DFT results

trigonal O8 P2 Sr1 Ti1 (P-3m1) by DFT (PBEsol) → formation energy -2.80 eV per atom
monoclinic Cs1 F1 H1 (C2/m), uniaxial strain ε = +1.5% along [100] by HSE06+BSE → binding energy of the lowest direct exciton 1.327 eV, energy of the lowest bright exciton 6.000 eV, refractive index at 589 nm with excitons 1.561
CoPd2S2 (Ibam) by DFT (r2SCAN) → field gradient Vzz (Co) 3.05 ×10²¹ V/m², field gradient's asymmetry (Co) 0.47, quadrupole coupling size (Co) 31.0 MHz, highest NQR line (Co) 6.49 MHz, field gradient Vzz (S) -3.36 ×10²¹ V/m², field gradient's asymmetry (S) 0.09
orthorhombic Cu1 Ga1 La2 Se5 (Cmc2_1), substitutional N on the Se site, Wyckoff position 4a (0, 0.29, 0.03) by r2SCAN+rVV10 with HSE06 band edges → zero phonon line (electron capture at charge 0) 0.79 eV, relaxation energy (electron capture at charge 0) 0.38 eV, mean phonon energy (electron capture at charge 0) 36 meV, lower bound on the Huang Rhys factor (electron capture at charge 0) 10.6, classical barrier to nonradiative capture (electron capture at charge 0) 0.11 eV, emission peak if radiative (electron capture at charge 0) 0.41 eV
trigonal Pt1 Sc3 Zn2 (P-3m1) by DFT (r2SCAN) → superconducting gap 0.15 meV, gap spread 45 %, London penetration depth 60 nm, coherence length 390 nm, Sommerfeld coefficient with phonon enhancement 14 mJ/(K² mol of formula units), states of both spins at Fermi level 0.64 per eV per atom
tetragonal In1 Pt12 Sn3 (P4/mmm) by DFT (r2SCAN) → formation energy -0.41 eV per atom
trigonal Ni1 Sc1 Se1 (P-3m1) by r2SCAN+rVV10 (remark: the magnetic order is undecided) → largest atomic moment 0.55 μB, magnetisation 0.00 T, size of the spin polarisation at Fermi level 0.00 %, lead of parallel spins over the best other order -3 meV per magnetic atom
Ca2ZnGe2O7 (P-421m) by hybrid DFT (HSE06) → calculated band gap 4.92 eV
triclinic Mg2V2O7, H interstitial defect, optimal growth conditions for forming the defect by r2SCAN with HSE06 band edges (remark: further charges may be stable) → formation energy with Fermi level at valence band top (charge +1) -2.42 eV, formation energy with Fermi level at valence band top (charge 0) 0.46 eV
rhombohedral H1 I1 S1 Zr1 (R3m) by r2SCAN+rVV10 → calculated band gap 2.07 eV
Li2ScGaS4 (I-4) by DFT (PBEsol) → lowest optical phonon at the zone centre (negative if imaginary) 102.9 cm⁻¹, mean electronic relative permittivity 4.951, long-wavelength refractive index (mean over directions) 2.225, birefringence (extraordinary less ordinary index) 0.072
a-Zr0.8Mg0.12Sr0.08O1.64N0.1 by r2SCAN+rVV10 (remark: a learned potential made the glass) → harmonic heat capacity (500 K) 0.555 J/(g K), harmonic heat capacity (600 K) 0.573 J/(g K)
wurtzite-stannite MgCu2SiS4, substitutional Pt on the Cu site, 6.25% Pt-doped by hybrid DFT (HSE06) → calculated widest gap near the Fermi level 1.759 eV, calculated gap between filled and empty levels 1.191 eV, net spin moment of the cell 1 μB, largest spin moment on one atom 0.402 μB [experiment: undoped MgCu2SiS4 (Pmn21): band gap = 3.2 eV (powder, UV/Vis/NIR diffuse reflectance)]
Rh7Pt2 (C2/m) by DFT (r2SCAN) → ratio of the second-greatest to the greatest of the three principal plasma energies 1, share of sunlight that a flat surface absorbs 16 %, transmittance of daylight through a film 10 nm thick 11 %, plasmonic quality −ε1/ε2 at 633 nm 1.22, reflectance at 633 nm 83 %, contrast of the reflectance between polarisations at 633 nm 0 points
tetragonal Cu1 Ga1 Mg6 O8 (P4/mmm), neutral vacant Mg site (site 1 of 3), 32 atoms/cell by DFT (r2SCAN) → density of states within about 0.4 eV of the Fermi level 0.102 states/eV per atom
R-3m RbPrSe2(10-14) on I4/mmm Ca4As2O(001) by r2SCAN+rVV10 → work of separation 1.11 J/m², shortest distance across 2.83 Å, interface dipole 0.13 eV
β-ZnP2, P 2p core level, reference: CoP, in space group 62 by DFT (r2SCAN) → binding energy from the valence band top 129.06 eV, binding energy shift -0.44 eV, initial state part of the shift -1.03 eV, screening part of the shift 0.59 eV
monoclinic In1 Li5 O4 (P2/m) by G0W0+BSE → binding energy of the lowest direct exciton 0.809 eV, energy of the lowest bright exciton 5.044 eV, refractive index at 589 nm with excitons 1.843
tetragonal Ba1 Ca2 La1 Rh1 (P4/mmm) by DFT (r2SCAN) → width of hyperbolic range 0.00 eV, mean interband ε2 from 800 to 2500 nm 25
monoclinic C3 Ge3 Sc4 Ta2 (C2/c) by DFT (r2SCAN) → states at Fermi level with spin-orbit coupling 0.32 per eV per atom
orthorhombic Ca1 Pd1 Si1 (Imm2) by DFT (r2SCAN) → interband ε2 (0.5 eV) 35, interband ε2 (0.75 eV) 18, interband ε2 (1 eV) 15, interband ε2 (1.25 eV) 13, interband ε2 (1.5 eV) 11, interband ε2 (2 eV) 18
orthorhombic Mg2 S1 Se2 Zn1 (Cmc2_1), H interstitial defect, optimal growth conditions for forming the defect by r2SCAN with HSE06 band edges → formation energy with Fermi level in mid gap 1.95 eV
alpha-GaO(OH) (Pnma) by DFT (r2SCAN) → volume 8.2 Å³ per atom [experiment: volume = 8.21 Å³/atom (303 K, diffraction)]
R-3c LaAlO3(10-14) on I4mm BaSrTi2O6(100) [perovskite (110)] by r2SCAN+rVV10 with HSE06 band edges → valence offset (film less substrate) -0.18 eV, conduction offset (film less substrate) 1.76 eV